Simulation summary

## Hf2SbSe6 [P-31m, No. 162]
r2SCAN+rVV10, harmonic, at constant volume results
constant-volume heat capacity at 298 K (r2SCAN, harmonic approximation): 216.0 J/(mol K)

## LiAlH4 [P21/c]
r2SCAN, harmonic, at constant volume results
constant-volume heat capacity at 298 K (r2SCAN, harmonic approximation): 64.8 J/(mol K)

## LiMo3N4 [R3m, No. 160]
r2SCAN, harmonic, at constant volume results
constant-volume heat capacity at 298 K (r2SCAN, harmonic approximation): 144.0 J/(mol K)

## Fe6CoGe [R-3m, No. 166]
r2SCAN, harmonic, at constant volume results
constant-volume heat capacity at 298 K (r2SCAN, harmonic approximation): 181.6 J/(mol K)

## MgSnO3 [R3c]
r2SCAN, harmonic, at constant volume results
constant-volume heat capacity at 298 K (r2SCAN, harmonic approximation): 92.5 J/(mol K)

## CsCuHfSe3 [Cmcm, No. 63]
r2SCAN, harmonic, at constant volume results
constant-volume heat capacity at 298 K (r2SCAN, harmonic approximation): 144.6 J/(mol K)

## MgSn2O5 [Cmcm, No. 63]
r2SCAN, harmonic, at constant volume results
constant-volume heat capacity at 298 K (r2SCAN, harmonic approximation): 149.6 J/(mol K)

## LiSbF6 [R-3, No. 148]
r2SCAN, harmonic, at constant volume results
constant-volume heat capacity at 298 K (r2SCAN, harmonic approximation): 160.0 J/(mol K)

## CoNi7Si8 [P-1, No. 2]
r2SCAN, harmonic, at constant volume results
constant-volume heat capacity at 298 K (r2SCAN, harmonic approximation): 344 J/(mol K)

## Y2Ge2O7 [P43212]
r2SCAN, harmonic, at constant volume results
constant-volume heat capacity at 298 K (r2SCAN, harmonic approximation): 205 J/(mol K)

## Ni3Be2Zn [P4/mmm, No. 123]
r2SCAN, harmonic, at constant volume results
constant-volume heat capacity at 298 K (r2SCAN, harmonic approximation): 123.6 J/(mol K)

## NbSiB [Cmcm, No. 63]
r2SCAN, harmonic, at constant volume results
constant-volume heat capacity at 298 K (r2SCAN, harmonic approximation): 57.0 J/(mol K)

## ThAg2 [P6/mmm, No. 191]
r2SCAN, harmonic, at constant volume results
constant-volume heat capacity at 298 K (r2SCAN, harmonic approximation): 73.5 J/(mol K)

## BeAl2TiO6 [Pnma, No. 62]
r2SCAN, harmonic, at constant volume results
constant-volume heat capacity at 298 K (r2SCAN, harmonic approximation): 158 J/(mol K)

## Li3UN3 [Pm-3m]
r2SCAN, harmonic, at constant volume results
constant-volume heat capacity at 298 K (r2SCAN, harmonic approximation): 136.5 J/(mol K)

## Pm3Pd20P6 [Fm-3m, No. 225]
r2SCAN, harmonic, at constant volume results
constant-volume heat capacity at 298 K (r2SCAN, harmonic approximation): 684 J/(mol K)

## Ge5Te2S8 [I-4, No. 82]
r2SCAN, harmonic, at constant volume results
constant-volume heat capacity at 298 K (r2SCAN, harmonic approximation): 336 J/(mol K)

## DyPt8P2 [C2/m, No. 12]
r2SCAN, harmonic, at constant volume results
constant-volume heat capacity at 298 K (r2SCAN, harmonic approximation): 257 J/(mol K)

## MgSnO2F2 [Pmmm, No. 47]
r2SCAN, harmonic, at constant volume results
constant-volume heat capacity at 298 K (r2SCAN, harmonic approximation): 116.4 J/(mol K)

## TaO(AsO4) [Cmc21]
r2SCAN, harmonic, at constant volume results
constant-volume heat capacity at 298 K (r2SCAN, harmonic approximation): 126.0 J/(mol K)

## LiAlO2 [P-4m2], element: Li
r2SCAN, harmonic, at constant volume results
constant-volume heat capacity at 298 K (r2SCAN, harmonic approximation): 64.4 J/(mol K)
expt.: LiAlO2 (phase not stated): heat capacity 67.76 J/(mol K) (300 K)

## LaAl11 [I4_1/amd, No. 141]
r2SCAN, harmonic, at constant volume results
constant-volume heat capacity at 298 K (r2SCAN, harmonic approximation): 271 J/(mol K)

## BaLa3Ga4 [Pmmn, No. 59]
r2SCAN+rVV10, harmonic, at constant volume results
constant-volume heat capacity at 298 K (r2SCAN, harmonic approximation): 195.2 J/(mol K)

## NiPtGe2 [P2_1/m, No. 11]
r2SCAN, harmonic, at constant volume results
constant-volume heat capacity at 298 K (r2SCAN, harmonic approximation): 94.4 J/(mol K)

## Sc3BiAs [Pnma, No. 62]
r2SCAN, harmonic, at constant volume results
constant-volume heat capacity at 298 K (r2SCAN, harmonic approximation): 118.0 J/(mol K)

## Hf2WSi2 [P4/mbm, No. 127], element: Hf
r2SCAN, harmonic, at constant volume results
constant-volume heat capacity at 298 K (r2SCAN, harmonic approximation): 110.5 J/(mol K)

## τ-MnAl [P4/mmm]
r2SCAN, harmonic, at constant volume results
constant-volume heat capacity at 298 K (r2SCAN, harmonic approximation): 44.4 J/(mol K)

## B6O [R-3m, No. 166]
r2SCAN, harmonic, at constant volume results
constant-volume heat capacity at 298 K (r2SCAN, harmonic approximation): 70.7 J/(mol K)
expt.: B0.857143O0.142857 (alloy, R-3m): heat capacity 10.24 J/(mol K) (298.15 K, calorimetric data of Tsagareishvili et al.)

## Ti2NiSi2 [Immm, No. 71]
r2SCAN, harmonic, at constant volume results
constant-volume heat capacity at 298 K (r2SCAN, harmonic approximation): 107.0 J/(mol K)

## Bi3Se4 [R-3m]
r2SCAN+rVV10, harmonic, at constant volume results
constant-volume heat capacity at 298 K (r2SCAN, harmonic approximation): 171.5 J/(mol K)

## TiGe [Pnma]
r2SCAN, harmonic, at constant volume results
constant-volume heat capacity at 298 K (r2SCAN, harmonic approximation): 45.4 J/(mol K)

## RbK5Si6B18 [P3m1, No. 156]
r2SCAN, harmonic, at constant volume results
constant-volume heat capacity at 298 K (r2SCAN, harmonic approximation): 480 J/(mol K)